compound & symmetry & system & functional & remark & result & experimental value \\
\hline
AgMgSnSe4 & Imma, no. 74 & - & r²SCAN+rVV10 & - & mean Bader basin volume (Ag) 20.5 Å³; mean Bader basin volume (Mg) 5.9 Å³; mean Bader basin volume (Sn) 17.3 Å³; mean Bader basin volume (Se) 30.7 Å³ & - \\
claudetite (As2O3) & P21/c, no. 14 & - & BEEF-vdW & - & calculated least direct gap 4.26 eV & band gap = 4.0 eV (monoclinic) \\
Fe3GaO6 & R-3, no. 148 & - & r²SCAN+U & - & density 5.51 g/cm³; energy above competing phases 18 meV/atom & - \\
Zr8O3N2 & C2/m, no. 12 & - & r²SCAN, with independent particles & - & film's extinction coefficient k at 365 nm 2.32; film's refractive index n at 365 nm 2.53 & - \\
marcasite-type OsSb2 & - & - & r2SCAN meta-GGA & - & rms displacement along one axis at 298 K (Os) 0.054 Å; rms displacement along one axis at 298 K (Sb) 0.061 Å & - \\
SrCaNF & R3m, no. 160 & - & r2SCAN meta-GGA & - & electron density of states mass 0.43 m_e; effective density of conduction states at 300 K 7e+18 per cm³; distance to the next conduction band 2.68 eV; hole mass 5.6 m_e; hole density of states mass 26 m_e; effective density of valence states at 300 K 3.3e+21 per cm³ & - \\
K3CoI5 & Pnma & - & r²SCAN+U+rVV10 & - & energy of formation -1.21 eV per atom & - \\
Rb2Sc2HfS6 & C2/m, no. 12 & - & r²SCAN+rVV10 & - & electrons per atom (filled shells, Rb 4p) 6.0; band centre from the valence band top (filled shells, Rb 4p) -10.52 eV; electrons per atom (filled shells, Sc 3d) 1.6; electrons per atom (filled shells, Hf 5d) 2.6; electrons per atom (filled shells, S 3p) 4.9; band centre from the valence band top (filled shells, S 3p) -2.03 eV & - \\
LaPdGa2Al4 & P4/mmm, no. 123 & - & r2SCAN meta-GGA & - & density of states within about 0.2 eV of the Fermi level 0.212 states/eV per atom & - \\
Mg3Ni2AuIn3 & P-62m, no. 189 & - & r2SCAN meta-GGA & - & plasma frequency 4.72 eV; rms Fermi velocity 7.56 ×10⁵ m/s; resistivity times mean free path 18.1 ×10⁻¹⁶ Ω m²; lowest plasma frequency 4.42 eV; highest plasma frequency 4.86 eV; resistivity times mean free path along best axis 18.0 ×10⁻¹⁶ Ω m² & - \\
FeRu2(CO)6Cl6·3H2O & P-1, no. 2 & - & r²SCAN+U+rVV10 & - & mean Bader basin volume (Fe) 10.6 Å³; mean Bader basin volume (Ru) 12.8 Å³; mean Bader basin volume (H) 2.0 Å³; mean Bader basin volume (C) 9.3 Å³; mean Bader basin volume (O) 18.3 Å³; mean Bader basin volume (Cl) 29.4 Å³ & - \\
CaAs2P & P-1, no. 2 & - & r2SCAN meta-GGA & - & elastic constant (C24) -6.4 GPa; elastic constant (C25) -2.9 GPa; elastic constant (C26) 1.7 GPa; elastic constant (C34) -2.4 GPa; elastic constant (C35) 12.9 GPa; elastic constant (C36) -8.8 GPa & - \\
Ba2Pd5Si4 & Cmce & - & r2SCAN meta-GGA & - & colour CIELAB (L*) 72; colour CIELAB (a*) 3; colour CIELAB (b*) 9; colour CIELAB (C*) 10 & - \\
La2ReO5 & I4/m, no. 87 & - & r²SCAN + SOC & The undoped crystal's own electrons and holes change the coefficient by 10 μV/K or more up to 10¹⁹ per cm³ at 900 K, and the second set's often at heavier doping and lower temperature too. Those values hang on the gap, and on giving electrons and holes the same relaxation time. r2SCAN usually makes a gap too narrow. HSE06 gives these bands a gap of 1.98 eV & undoped Seebeck coefficient (a, 600 K) -550 μV/K; undoped Seebeck coefficient (a, 900 K) -227 μV/K; undoped Seebeck coefficient (c, 600 K) 524 μV/K; undoped Seebeck coefficient (c, 900 K) 407 μV/K & - \\
KSrLaBr6 & P-31c, no. 163 & - & r²SCAN+rVV10 & - & band centre from the valence band top (filled shells, Br 4p) -0.92 eV & - \\
Ba2RhTaO6 & Fm-3m, no. 225 & - & r2SCAN meta-GGA & - & elastic constant (C11) 347 GPa; elastic constant (C12) 94.0 GPa; elastic constant (C44) 89.4 GPa & - \\
Ti2PdCu3Al2 & P-4m2, no. 115 & - & r2SCAN meta-GGA & - & bulk modulus 155 GPa & - \\
RuMo2Te4 & P1, no. 1 & - & r²SCAN+rVV10 & - & mean Bader basin volume (Ru) 16.1 Å³; mean Bader basin volume (Mo) 14.8 Å³; mean Bader basin volume (Te) 32.7 Å³ & - \\
Cs2Li14Pb3O14 & Immm, no. 71 & electron transport & r²SCAN + SOC & - & Seebeck coefficient at 600 K (doping 1e+18 per cm³) -523 μV/K; Seebeck coefficient at 600 K (doping 1e+19 per cm³) -326 μV/K; Seebeck coefficient at 600 K (doping 1e+20 per cm³) -148 μV/K; Seebeck coefficient at 600 K (doping 1e+21 per cm³) -40 μV/K & - \\
Sc4SbTe3S & Cm, no. 8 & - & DFT-LDA & doubtful: it includes the strain energy of another functional's geometry & energy of formation -1.40 eV per atom & - \\
RuGe4 & P3121, no. 152 & - & r2SCAN meta-GGA & - & volume 17.4 Å³ per atom & - \\
FeSi-type RuSi & - & (111) in-plane biaxial strain of +1.5% & HSE06 hybrid DFT & - & calculated smallest direct gap 0.858 eV & unstrained RuSi (P213): band gap = 0.31 eV (activated resistivity) \\
FeCu12In3 & P4/mmm, no. 123 & - & DFT (PBEsol) & - & lattice constant a 3.790 Å; lattice constant c 14.56 Å; density 9.233 g/cm³; mean distance to the nearest neighbour 2.592 Å; shortest distance from Fe to its first shell of neighbours 2.486 Å; longest distance from Fe to its first shell of neighbours 2.680 Å & - \\
2Ha-TaSe2 & - & Mg_Ta center, 1/8 substitution & r²SCAN+D3(BJ) & - & lattice constant a 3.469 Å; lattice constant c 13.02 Å; mean distance from the doped site to its 6 nearest neighbours 2.678 Å; change in volume per atom 1.732 % & - \\